Computed values

spinel Al5CuS8; HSE06; calculated band gap: 2.48 eV
Fr2RbCeCl6 in Fm-3m; HSE06; calculated band gap: 4.33 eV
Mo3NbTa2 in Amm2, no. 38, on the lattice of NbW2Mo3; HISS; calculated band gap: 0.00 eV
S5Sc7Si in Cmcm, no. 63; r2SCAN; calculated band gap: 0.00 eV
Li6Ho(BO3)3 in P21/c; HSE06 (remark: 4f levels left out); calculated band gap: 6.59 eV
Co5P2Y2 in P4/mmm, no. 123, -3% biaxial strain in the (001) plane; PBEsol+DMFT; calculated band gap: 0.00 eV
Ni6S5 in Cmc2_1, no. 36; r2SCAN; calculated band gap: 0.00 eV
La3Al2TiO9 in C2/m; r²SCAN+U; calculated band gap: 0.70 eV
O7SSn4 in R3, no. 146, +1.5% shear strain between [0001] and [1-100]; BLYP+D3 (remark: doubtful: the gap is so narrow that the bands may be crossed or inverted); calculated band gap: 0.11 eV
AgAt2Hg in P-1, no. 2; r²SCAN+rVV10; calculated band gap: 1.41 eV
AgBi2Cu3O7 in P2/m, no. 10; r2SCAN; calculated band gap: 0.00 eV
GePt3 in I4/mcm, no. 140, at 9 GPa; revTPSS; calculated band gap: 0.00 eV
BS in C2/m, no. 12; HSE06+D3; calculated band gap: 3.22 eV [expt.: BS (rhombohedral layered r-BS, R-3m): band gap 3.1 eV (powder, 300 K, UV-visible absorption spectroscopy)]
Cs12F28Ir3Rh in Immm, no. 71; r2SCAN; calculated band gap: 0.06 eV
Hg2MgS3 in Imm2, no. 44; HSE06; calculated band gap: 1.54 eV
CaI5LiRb2 in Cmc2_1, no. 36; r²SCAN+rVV10; calculated band gap: 3.97 eV
LiCuF2 in R-3m; PBEsol+DMFT; calculated band gap: 4.16 eV
CdSeO4·H2O in P21/c; HSE06; calculated band gap: 4.67 eV
YTaON2 in P1; HSE06; calculated band gap: 2.90 eV [expt.: YTaON2 (alloy, Pnma): band gap 2.1 eV (diffuse reflectance)]
IrMgO6Sr3 in R-3c, no. 167; r2SCAN; calculated band gap: 0.08 eV
Br8Sr3V in C222, no. 21; HSE06; calculated band gap: 4.22 eV
Cu3O4P in P-3m1, no. 164; HSE06; calculated band gap: 1.88 eV
GaS8Ti2V2 in Imm2, no. 44; HSE06; calculated band gap: 0.88 eV
HgS in C2, no. 5; rVV10; calculated band gap: 1.14 eV [expt.: HgS (hexagonal, P3121): band gap 2.0 eV (300 K)]